Simulation summary

formula & space group & case & experiment & theory & remark & result \\
\hline
MgTl2SnS4 & I-42m & - & - & AK13 & - & directional harmonic mean hole mass ⟨1/m$_{h}$*⟩⁻¹ 0.891 mₑ \\
Zn$_{2}$Pb$_{2}$CdSe$_{5}$ & R3m & - & - & TASK & - & directional harmonic mean hole mass ⟨1/m$_{h}$*⟩⁻¹ 0.653 mₑ \\
PoAlGaSe$_{4}$ & I$\bar{4}$ & - & - & SCAN+rVV10 & - & directional harmonic mean hole mass ⟨1/m$_{h}$*⟩⁻¹ 0.729 mₑ \\
SnCd$_{2}$Se$_{3}$S & Cm & - & - & PBEsol+D3(BJ) & doubtful & directional harmonic mean hole mass ⟨1/m$_{h}$*⟩⁻¹ 0.435 mₑ \\
delafossite CuAlO2 & R-3m & - & hole mass = 0.9 m_e (delafossite 3R, single crystal, in the basal plane, 300 K, ARPES) & TPSS & doubtful & directional harmonic mean hole mass ⟨1/m$_{h}$*⟩⁻¹ 2.499 mₑ \\
Cd$_{5}$Hg$_{2}$S$_{7}$ & I$\bar{4}$m2 & - & - & DFT (r2SCAN) & - & directional harmonic mean hole mass ⟨1/m$_{h}$*⟩⁻¹ 0.349 mₑ; Hill shear modulus 16.32 GPa; E$_{VRH}$ 44.90 GPa; C$_{11}$ 87.99 GPa; C$_{12}$ 38.11 GPa \\
ordered In$_{0.5}$Al$_{0.5}$P$_{0.5}$As$_{0.5}$ & P3m1 & +3% uniaxial strain parallel to [1$\bar{1}$00] & - & DFT (r2SCAN) & - & directional harmonic mean hole mass ⟨1/m$_{h}$*⟩⁻¹ 0.229 mₑ; strain energy E$_{s}$ 6.782 meV atom⁻¹; uniaxial tensile stress (negative in compression) 3.014 GPa \\
AgLaCs$_{2}$I$_{6}$ & P$\bar{3}$m1 & - & - & DFT (PBEsol) & - & directional harmonic mean hole mass ⟨1/m$_{h}$*⟩⁻¹ 1.052 mₑ; C$_{11}$ 22.03 GPa; C$_{12}$ 9.02 GPa; C$_{13}$ 6.22 GPa; C$_{33}$ 24.51 GPa \\
cotunnite HfO2 & Pnma & -1.5% biaxial strain in the (001) plane & - & DFT (r2SCAN) & - & directional harmonic mean hole mass ⟨1/m$_{h}$*⟩⁻¹ 1.004 mₑ; strain energy E$_{s}$ 7.043 meV atom⁻¹; mean in-plane stress (negative in compression) -7.535 GPa \\
VPO5 & P42/mbc & +2% uniaxial strain along [001] & - & DFT (r2SCAN) & - & directional harmonic mean hole mass ⟨1/m$_{h}$*⟩⁻¹ 4.934 mₑ; strain energy E$_{s}$ 2.877 meV atom⁻¹; uniaxial tensile stress (negative in compression) 3.676 GPa \\
SnHBr$_{3}$ & P6$_{3}$ & - & - & MVS & - & directional harmonic mean hole mass ⟨1/m$_{h}$*⟩⁻¹ 3.027 mₑ \\
SrZnO2 & Cmcm & - & - & optB88-vdW & - & directional harmonic mean hole mass ⟨1/m$_{h}$*⟩⁻¹ 1.054 mₑ \\
LaH$_{2}$I & P$\bar{3}$m1 & - & - & rVV10 & doubtful: two programs disagree under rVV10 & directional harmonic mean hole mass ⟨1/m$_{h}$*⟩⁻¹ 2.720 mₑ \\
ordered KMgSb$_{0.5}$P$_{0.5}$ & P4mm & 1/1 superlattice & - & DFT (LDA) & doubtful & directional harmonic mean hole mass ⟨1/m$_{h}$*⟩⁻¹ 0.559 mₑ \\
CaAg2SiS4 & I-42m & - & - & vdW-DF-C09 & doubtful: it relaxed to a cell whose proportions differ from the given one's by over 8% & directional harmonic mean hole mass ⟨1/m$_{h}$*⟩⁻¹ 0.627 mₑ \\
CoSb2-type iridium dinitride & - & +0.5% uniaxial strain parallel to [010] & - & DFT (r2SCAN) & - & directional harmonic mean hole mass ⟨1/m$_{h}$*⟩⁻¹ 0.383 mₑ; strain energy E$_{s}$ 0.529 meV atom⁻¹; uniaxial tensile stress (negative in compression) 4.022 GPa \\
Mo$_{3}$S$_{3}$SeTe$_{2}$ & Cm & - & - & DFT (r2SCAN) & - & directional harmonic mean hole mass ⟨1/m$_{h}$*⟩⁻¹ 0.987 mₑ \\
LiNaTeO$_{4}$ & I$\bar{4}$ & - & - & DFT (r2SCAN) & doubtful & directional harmonic mean hole mass ⟨1/m$_{h}$*⟩⁻¹ 7.649 mₑ \\
ZnAg2SiS4 & Pmn21 & - & - & r2SCAN+D3(BJ) & - & directional harmonic mean hole mass ⟨1/m$_{h}$*⟩⁻¹ 1.006 mₑ \\
CaAgCl3 & P-31m & - & - & DFT (PBEsol) & doubtful & directional harmonic mean hole mass ⟨1/m$_{h}$*⟩⁻¹ 1.262 mₑ \\
InAl4P4As & I-4 & - & - & DFT (r2SCAN) & - & directional harmonic mean hole mass ⟨1/m$_{h}$*⟩⁻¹ 0.323 mₑ; Hill shear modulus 46.94 GPa; E$_{VRH}$ 118.6 GPa; C$_{11}$ 136.2 GPa; C$_{12}$ 51.59 GPa \\
ordered NaBeAs$_{0.75}$P$_{0.25}$ & Imm2 & - & - & DFT (r2SCAN) & - & directional harmonic mean hole mass ⟨1/m$_{h}$*⟩⁻¹ 0.355 mₑ; maximum zone-centre phonon frequency ω$_{max}$ of the modelled cell 632.9 cm⁻¹; enthalpy of mixing ΔH$_{mix}$ from the P63/mmc end members NaBeP and NaBeAs 3.215 meV atom⁻¹ \\
tungsten(VI) sulfide & Pbcn & - & - & rev-vdW-DF2 & - & directional harmonic mean hole mass ⟨1/m$_{h}$*⟩⁻¹ 1.936 mₑ \\
ordered Ba$_{0.5}$Sr$_{0.5}$Al$_{2}$S$_{4}$ & C222 & - & - & vdW-DF2 & - & directional harmonic mean hole mass ⟨1/m$_{h}$*⟩⁻¹ 1.019 mₑ; enthalpy of mixing ΔH$_{mix}$ from the Cccm end members BaAl$_{2}$S$_{4}$ and SrAl$_{2}$S$_{4}$ 1.975 meV atom⁻¹ \\
ordered Rb$_{2}$Se$_{0.5}$S$_{2.5}$ & Cm & - & - & TM & - & directional harmonic mean hole mass ⟨1/m$_{h}$*⟩⁻¹ 2.462 mₑ \\
C6Br2N4S2 & P21/c & at 6 GPa & - & r2SCAN+SOC & - & directional harmonic mean hole mass ⟨1/m$_{h}$*⟩⁻¹ 2.028 mₑ \\
GeI2 & P63mc & sheet, 2 layers & - & r2SCAN+rVV10 & - & directional harmonic mean hole mass ⟨1/m$_{h}$*⟩⁻¹ 1.018 mₑ \\
HfTeCl$_{2}$ & R3m & - & - & rev-vdW-DF2 & - & directional harmonic mean hole mass ⟨1/m$_{h}$*⟩⁻¹ 0.550 mₑ; Hill shear modulus 20.98 GPa; E$_{VRH}$ 57.40 GPa; C$_{11}$ 120.1 GPa; C$_{12}$ 85.37 GPa \\
SOBr$_{2}$ & P2$_{1}$/m & - & - & PBEsol+D3 & doubtful & directional harmonic mean hole mass ⟨1/m$_{h}$*⟩⁻¹ 1.869 mₑ \\
Mg$_{2}$SrSb$_{2}$O$_{8}$ & R$\bar{3}$ & - & - & DFT (PBEsol) & - & directional harmonic mean hole mass ⟨1/m$_{h}$*⟩⁻¹ 2.498 mₑ \\
HfGeO4 & P21212 & - & - & MGGAC & - & directional harmonic mean hole mass ⟨1/m$_{h}$*⟩⁻¹ 1.630 mₑ \\
C$_{18}$H$_{14}$O$_{2}$S$_{2}$ & P$\bar{1}$ & - & - & HSEsol & doubtful & directional harmonic mean hole mass ⟨1/m$_{h}$*⟩⁻¹ 1.494 mₑ \\